Calculated properties

We ran r²SCAN on CePaN2 in R-3m and found that its E_f is -1.8 eV per atom.
When Sn(PF6)F in P1 is calculated with r2SCAN+rVV10, the m_e* at 16° from b is 0.69 m_e, the electron effective mass at 3° from the a axis is 2.0 m_e and the electron effective mass m_e* at 16° from the (001) normal is 3.2 m_e.
When the (011) surface of ScVPt2Sn2 in Pmn21 (ending in Pt0.5Sn (out of ScPtSn) over VPtSn, from the bulk band edges) is calculated with r²SCAN, the surface ionization energy is 4.5 eV.
We ran HSE06 on SnIrTe in P21 and found that its theoretical minimum direct energy gap is 1.14 eV, its theoretical electronic band gap E_g with SOC included is 0.73 eV and its theoretical direct gap E_g,dir with spin-orbit coupling included is 0.99 eV.
When KBiW2O8 in C2/c is calculated with r2SCAN shifted to the HSE06 gap + spin-orbit coupling, the static refractive index n(0) is 2.23, the optical permittivity ε_opt is 4.98, the n at 589 nm is 2.32, the Δn(λ → ∞) is 0.078, the Δn at 589 nm is 0.093 and the Abbe's number is 18.
When BaNiO3 in P63cm (without spin polarization) is calculated with r²SCAN, the atomic volume is 13 Å3/atom. In experiments on BaNiO3 (P63mc), the volume is 13.20 Å³/atom (diffraction).
We ran r²SCAN on La2Ni12Cu5 in R-3m and found that its net spin moment is 0.2 μB per atom.
When LiEuP3O9 in P-1 is calculated with r²SCAN, the V_zz(Li) is -0.086 ×10²¹ V/m², the η_Q(Li) is 0.66, the Li NQCC (absolute value) is 0.083 MHz, the position of the highest-frequency peak in the lithium NQR spectrum is 0.044 MHz, the V_zz(Eu) is 16.4 ×10²¹ V/m² and the η_Q(Eu) is 0.18.